DFT results

UB (C2/m) / PBE (remark: metallic, and in good metals electrons carry most of the heat) / average sound velocity vm 3.45 km s⁻¹ / maximum speed of sound in any direction 5.91 km s⁻¹ / slowest speed of sound in any crystal direction 2.69 km s⁻¹ / Zac (polycrystalline) 78.6 MRayl / amorphous limit of the lattice thermal conductivity at 300 K from the Cahill model 1.00 W/(m·K)
CaPt(OH)6 (P-31c) / r2SCAN+rVV10 / net spin moment 0.00 μB/atom
Pd, -3% biaxial strain in the (001) plane / PBE+SOC / theoretical bandgap 0.00 eV [experiment: unstrained Pd (Fm-3m): band gap 0 eV (a metal, no gap)]
AgSb2Se3Cl (P21/m) / HSE06 with spin-orbit coupling / theoretical bandgap 0.81 eV
PtTe2 (P-3m1) / optB86b-vdW / V/N 25.0 Å^3/atom [experiment: volume 24.43 Å³/atom (diffraction)]
rock-salt CaO (Fm-3m) / PET-OMAD-S (machine-learned potential) / Poisson's ratio from the Hill-averaged bulk and shear moduli 0.218 / longitudinal sound velocity vl (polycrystalline) 7.839 km s⁻¹ / transverse acoustic velocity vT in polycrystalline form 4.705 km s⁻¹ / Debye temperature from elastic constants 650.2 K [experiment: Poisson's ratio 0.21 (lime), longitudinal speed of sound 8.155 km/s (rock salt, 298 K, Hill average of single-crystal constants, ultrasonic pulse), transverse speed of sound 4.92 km/s (rock salt, 298 K, Hill average of single-crystal constants, ultrasonic pulse), Debye temperature 680 K]
xenotime YPO4 / PBE / V/N 12.2 Å^3/atom [experiment: volume 11.90 Å³/atom (diffraction)]
CuAu-ordered GaAlAs2 (P-4m2), +1.6% uniaxial strain along [001], other dimensions held / HSE06@PBE / theoretical lowest direct band-gap energy E_dir 1.722 eV
Na2ZnGeO4 (Pc) / r2SCAN / ρ_calc 3.89 g/cm3 / energy relative to the most stable decomposition products -20 meV atom⁻¹ / cohesive energy 4.25 eV atom⁻¹
HoTm3O6 (R3) / PBE (remark: 4f moments left out) / net spin moment 0.00 μB/atom
TlBiCl6 (P312) / optB86b-vdW / ρ_calc 4.39 g/cm3 / energy relative to the most stable decomposition products 8 meV atom⁻¹
AgF2 (I4/mcm) / r2SCAN / ion-clamped dielectric constant (r²SCAN) 5.48
BaIr2Si2 (P21/c) / r2SCAN+rVV10 / net spin moment 0.00 μB/atom
CaMnCoSi2 (P4/nmm) / r2SCAN / V/N 15.9 Å^3/atom
Hg2P2Se6 (R-3) / HSE06+D3 / ρ_calc 6.50 g/cm3 [experiment: Hg2P2Se6 (monoclinic, C2/c): density 6.05 g/cm³ (directly measured, not X-ray)]
Tl4Ge2Te5 (P-1) / r2SCAN+rVV10 / ρ_calc 6.96 g/cm3 / energy relative to the most stable decomposition products 14 meV atom⁻¹ / cohesive energy 2.97 eV atom⁻¹
RuV3O8 (C2/m) / r2SCAN+U / V/N 10.0 Å^3/atom
Zn2NBr (Pna2_1) / r2SCAN / ion-clamped dielectric constant (r²SCAN) 4.93
Co5Pd3 (Pm), -1% biaxial strain in the (100) plane / PBEsol / V/N 12.0 Å^3/atom
LiMgPdCd (F-43m) / r2SCAN / density of states within about 0.2 eV of the Fermi energy 0.339 states/eV per atom / mean Fermi speed 10.07 10⁵ m/s
Na3As-type Li3P, +1% biaxial strain in the (0001) plane / PET-OMat-S (machine-learned potential) / energy difference ΔE with respect to the unstrained lattice 1.071 meV atom⁻¹ / mean in-plane stress σ∥ (positive = tensile) 1.145 GPa
GaCr3S6 (Imm2) / r2SCAN / net spin moment 0.00 μB/atom
Li2HCl (P4/mmm) / PET-OMAD-S (machine-learned potential) / V/N 13.5 Å^3/atom
Ba2Au2Al6Si3 (I4mm) / r2SCAN / net spin moment 0.00 μB/atom
LiTcO2F4 (P-421m) / HSE06 / theoretical bandgap 4.18 eV
NaLiB2C2N2H6 (P-3m1) / HSE06 / high-frequency dielectric constant 2.38 / frequency of the lowest Γ-point optical mode -373 cm⁻¹ / max. Gamma-point phonon frequency (incl. LO/TO splitting) 2536 cm⁻¹
fluorite-type CoSi2 / RPBE / V/N 13.0 Å^3/atom [experiment: volume 12.87 Å³/atom (diffraction)]
Be3Ga2B2S9 (P1) / r2SCAN / V/N 16.6 Å^3/atom
Cs2LiBiBr6 (Fm-3m), -0.5% uniaxial strain along [111] / PBE+D3 / energy difference ΔE with respect to the unstrained lattice 0.089 meV atom⁻¹ / uniaxial stress (+ tensile, − compressive) -0.162 GPa
CsNa2BAs2 (I4/mmm) / rev-vdW-DF2 / E_f -0.36 eV atom⁻¹
fluorite-type NbH2 (Fm-3m) / PBE / density of states within about 0.4 eV of the Fermi energy 0.356 states/eV per atom / GH 79.95 GPa / modulus of elasticity (Hill average) 208.8 GPa / elastic constant C11 272.0 GPa / elastic constant C12 132.9 GPa / elastic constant C44 87.72 GPa
MnFeCu2P2 (P4_222) / r2SCAN / ρ_calc 5.99 g/cm3 / cohesive energy 3.99 eV atom⁻¹ / Fermi-level density of states 0.17 per eV per atom